Simulation summary

r2SCAN predicts that Li3YSe3 in R-3 has an energy above the ground-state hull of 24 meV per atom, a cohesive energy of 4.06 eV/atom and a density of 3.72 g cm⁻³.
r2SCAN predicts that TbAl₂Ge₂ in P3̄m1 has an electron–phonon coupling constant λ of 0.32, a share of the total EPC constant due to the three lowest-frequency phonon branches of 38 %, a superconducting Tc without 4f moments of 0.00 K, an anisotropic-gap critical temperature with the 4f electrons treated as non-magnetic of 0.00 K, an electronic specific heat coefficient γ including electron-phonon enhancement of 4.4 mJ/(K² mol of formula units) and a N(EF) for both spins of 0.28 per eV per atom.
HSE06 gives YBi₃Cr₄O₁₂ in Pm an ε∞ of 5.94, a refractive index n of 2.44, a birefringence of 0.023, a normal-incidence reflectance below the band gap of 0.175 and an electronic contribution to the polarizability of 34.2 Å³ per formula unit.
r2SCAN gives ZnTa2N4 in P63mc a ΔEf of -0.95 eV/atom.
r2SCAN gives K₂Hf(PO₄)₂ in P3̄ an electron density-of-states effective mass of 0.63 m_e, a conduction band effective density of states Nc at 300 K of 1.3e+19 cm^-3, an energy distance from the lowest conduction band to the next of 0.39 eV, an effective mass of a hole (m*h) of 12 m_e, a density-of-states mass md* for holes of 20 m_e and a 300 K effective density of valence-band states NV of 2.3e+21 cm^-3.
PBEsol predicts that Cu2CdSiSeTe3 in Cm (-2% uniaxial strain along [100]) has a lowest zone-centre optic mode frequency (negative when imaginary) of 41.60 1/cm.
r2SCAN gives CaSn₃S₄ in Cmmm an electronic density of states at the Fermi level N(EF) of 0.003 per eV per atom.
rVV10 predicts that Ba₈SbAs₃ in Amm2 (remark: doubtful: it includes the strain energy of another functional's geometry) has a ΔEf of -0.88 eV/atom.
r2SCAN+rVV10 gives Sr₂BiInS₅ in Cmc2₁ a magnetization M of 0.00 μB/atom.
r2SCAN+rVV10 predicts that the Sb(0001)–TiAl-terminated Ti₃AlC(001) interface (remark: this method failed its lab check) has an interfacial cleavage energy of 1.43 J m⁻² and an equilibrium contact angle of 0 deg.
r2SCAN+rVV10 predicts that a Ta₃B₂(100) [P4/mbm]/TiPtGe(110) [F4̄3m] junction (remark: this method failed a lab check: work of separation) has a work of separation (WoS) of 4.11 J m⁻².
r2SCAN+D3(BJ) predicts that γ-Si₃N₄ (+1.8% shear deformation between [001] and [110]) (remark: without LO-TO splitting) has a highest phonon wavenumber at q = 0 (without LO–TO splitting) of 995 1/cm. When unstrained Si3N4 (P63/m) is measured, the highest zone-centre phonon is 1047 cm⁻¹ (Raman).